First-principles data

At the r2SCAN+U level, Co$_3$NbO$_8$ [P1, No. 1] shows an E$_{form}$ of -1.5 eV/atom.
According to DFT (r2SCAN), Ti$_{10}$Ga$_6$C [P-31m, No. 162] has a principal component of the electric field gradient at the gallium site of 6.50 ×10²¹ V/m², a Ga-site field-gradient asymmetry parameter of 0.45, an absolute value of eQV_zz/h at the gallium nucleus of 26.9 MHz, a highest zero-field quadrupole resonance frequency of the Ga nuclei of 13.9 MHz, a principal component of the electric field gradient at the carbon site of -0.39 ×10²¹ V/m² and a C-site field-gradient asymmetry parameter of 0.00.
According to hybrid DFT (HSE06), Li$_2$AgThCl$_8$ [P-1, No. 2] has a computed min. direct gap of 1.60 eV and a bandgap calculated with spin–orbit coupling (SOC) of 1.56 eV.
According to r2SCAN+D3(BJ), tellurantimony (antimony(III) telluride) has an atomic volume of 33 Å^3/atom. Experiment gives it a volume of 31.24 Å³/atom (diffraction).